Calculated properties

1. RbScS2 (P63/mmc): DFT (LDA) (remark: without LO-TO splitting) maximum zone-center phonon frequency (no LO-TO splitting) 370 1/cm
2. EuBiW₂O₉ (Pnma, #62): PBE+D3 cell parameter a 32.651 angstrom, length of lattice vector b 5.692 angstrom, length of lattice vector c 3.983 angstrom; vs experiment: a = 32.295, b = 5.652, c = 3.985 Å (293 K, diffraction, on the paper's own axes)
3. Sb3AlN3P (P3m1): SevenNet-0 (machine-learned potential) (remark: doubtful: it relaxed to a cell whose proportions differ from the given one's by over 8%; without LO-TO splitting) maximum zone-center phonon frequency (no LO-TO splitting) 563 1/cm
4. MgFeP4O12 (C2/c), at 600 K: r2SCAN+U 3rd-order/2nd-order force ratio in percent for thermal displacements with classical statistics 18
5. YFeSi₃ (I4mm, #107): DFT-r2SCAN Y 4d electron count per atom (filled states) 2.3, E_F-referenced center of mass of the occupied Y 4d partial DOS -3.19 eV, Fe 3d electron count per atom (filled states) 7.2, E_F-referenced center of mass of the occupied Fe 3d partial DOS -1.78 eV, Si 3p electron count per atom (filled states) 2.7, E_F-referenced center of mass of the occupied Si 3p partial DOS -3.89 eV
6. In₂Al₅GaTe₄S₄ (Cm, #8), under biaxial strain of +2.4% in the (100) plane: B3LYP theoretical band gap 1.3 eV
7. GaPOSe₃ (P1, #1): DFT-r2SCAN energy above the convex hull 96 meV atom⁻¹, cohesion energy 3.54 eV atom⁻¹, density 4.02 g/cc
8. Tl3BSe3 (P21/m): HSE06+SOC Seebeck coefficient S of the undoped material at 600 K -127 μV/K, Seebeck coefficient S of the undoped material at 900 K -95 μV/K
9. SrMnF₆(101̄0) surface (R3̄m, #166), terminated by F over 2 F and SrMn: r2SCAN+U position of filled surface states above the valence band edge 0.42 eV, isotropic surface stress f (tensile positive) 1.0 N/m
10. KV₂O₅ (P4/n, #85): r2SCAN+U density 2.74 g/cc
11. MnFe₂(PO₄)₃ (C2/c, #15): r2SCAN+U modulus of rigidity 48.8 GPa, modulus of elasticity 128 GPa, Poisson ratio 0.32, density 3.50 g/cc, bulk modulus (K) 112 GPa, A^U 0.71
12. KSr₂Nb₃O₉ (P3̄m1, #164): DFT-r2SCAN ρλ product along the least favorable axis 21.4 ×10⁻¹⁶ Ω m²
13. Sc₄MgPd₂Ag (R3̄m, #166): DFT-r2SCAN E_form -0.5 eV atom⁻¹
14. Ca₂Sn (Pnma, #62), La(Ca), Wyckoff position 4c at (0.02, 0.25, 0.18), growth conditions giving the defect its lowest formation energy: r2SCAN with HSE06 band edges (remark: further charges may be stable) defect formation energy at mid-gap 0.13 eV
15. Ni₃Ir/a-HfO₂ interface: DFT-r2SCAN (remark: a learned potential made the glass) work function of the separated electrode 4.42 eV, unrelaxed work of separation 1.98 J/m^2
16. Au₂Sb (Cmcm, #63): DFT-r2SCAN atomic volume 21 Å^3/atom
17. Al₂SnS (I4̄2d, #122): DFT (LDA) lowest Γ-point phonon frequency excluding acoustic modes (imaginary reported as negative) 69.27 1/cm
18. MgAu₂SiTe₄ (I4̄2m, #121): DFT-PBEsol E_form -0.1 eV atom⁻¹
19. NbPt6Ag (P4/mmm): DFT-r2SCAN g(E_F) 0.77 per eV per atom
20. AcNi₂As₂(102) surface (P4/nmm, #129), non-spin-polarized: DFT-r2SCAN surface energy σ 1.0 J/m^2
21. Ta2W3Nb2 (R-3m): DFT-HSE06 atomic volume 17 Å^3/atom
22. a-Se₆₄Sb₂₂As₁₄: r2SCAN+rVV10 (remark: a learned potential made the glass) density 4.92 g/cc
23. wurtsalt ZnZrN₂ (P3m1, #156), 600 K: DFT-r2SCAN 3rd-order/2nd-order force ratio in percent for thermal displacements with classical statistics 22, Γ_4ph as a percentage of Γ_total for heat-carrying phonons 17, 100 × κ_C/(κ_P + κ_C) 11
24. Sc₂NiAs (Amm2, #38): DFT-r2SCAN L* value 76, CIELAB a* -4, color parameter b* 3, CIE 1976 a,b chroma 5